{"compound": "Be₃B₂N", "space_group": "P6̄m2", "method": "a learned potential, Reuss's bound at 300 K, on a structure that the potential relaxed and DFT didn't", "Reuss bulk modulus at 300 K by a learned potential [GPa]": 190.1}
{"compound": "Th2PtGe2", "space_group": "P63mc", "method": "PET-OMat, Reuss's bound at 300 K (on a structure that the potential relaxed and DFT didn't)", "Reuss bulk modulus at 300 K by a learned potential [GPa]": 90}
{"compound": "Y3Os", "space_group": "Pnma", "method": "a learned potential, Reuss's bound at 300 K, on a structure that the potential relaxed and DFT didn't", "Reuss bulk modulus at 300 K by a learned potential [GPa]": 68.3}
{"compound": "ilmenite-type CoMnO₃", "method": "a learned potential, Reuss's bound at 300 K, on a structure that the potential relaxed and DFT didn't", "Reuss bulk modulus at 300 K by a learned potential [GPa]": 189.8}
{"compound": "γ-LiFeO₂", "measured": "LiFeO2 (disordered rock salt, Fm-3m): bulk modulus = 152.8 GPa (300 K, synchrotron powder XRD)", "method": "a learned potential, Reuss's bound at 300 K, on a structure that the potential relaxed and DFT didn't", "Reuss bulk modulus at 300 K by a learned potential [GPa]": 123.4}
{"compound": "YAl₆SiP₈", "space_group": "P3m1", "method": "a learned potential, Reuss's bound at 300 K, on a structure that the potential relaxed and DFT didn't", "Reuss bulk modulus at 300 K by a learned potential [GPa]": 88.2}
{"compound": "Mo₂ZnB₂ (molybdenum zinc boride)", "space_group": "Pmmn", "method": "a learned potential, Reuss's bound at 300 K, on a structure that the potential relaxed and DFT didn't", "Reuss bulk modulus at 300 K by a learned potential [GPa]": 197.7}
{"compound": "Rh₅Cd₂ZnB₂ (rhodium cadmium zinc boride)", "space_group": "P4/mbm", "method": "a learned potential, Reuss's bound at 300 K, on a structure that the potential relaxed and DFT didn't", "Reuss bulk modulus at 300 K by a learned potential [GPa]": 184.9}
{"compound": "Zr2PN", "space_group": "P63/mmc", "method": "PET-MAD, Reuss's bound at 300 K (on a structure that the potential relaxed and DFT didn't)", "Reuss bulk modulus at 300 K by a learned potential [GPa]": 152}
{"compound": "Sc₃SnB (scandium tin boride)", "space_group": "Pm3̄m", "method": "a learned potential, Reuss's bound at 300 K, on a structure that the potential relaxed and DFT didn't", "Reuss bulk modulus at 300 K by a learned potential [GPa]": 86}
{"compound": "LaZnPO", "space_group": "P4/nmm", "method": "PET-MAD, Reuss's bound at 300 K (on a structure that the potential relaxed and DFT didn't)", "Reuss bulk modulus at 300 K by a learned potential [GPa]": 73}
{"compound": "CdIn₂S₄ (cadmium indium sulfide)", "space_group": "I4̄", "measured": "CdIn2S4 (Fd-3m): bulk modulus = 78 GPa (powder, high-pressure X-ray diffraction)", "method": "PET-OMAD, Reuss's bound at 300 K (on a structure that the potential relaxed and DFT didn't)", "Reuss bulk modulus at 300 K by a learned potential [GPa]": 28}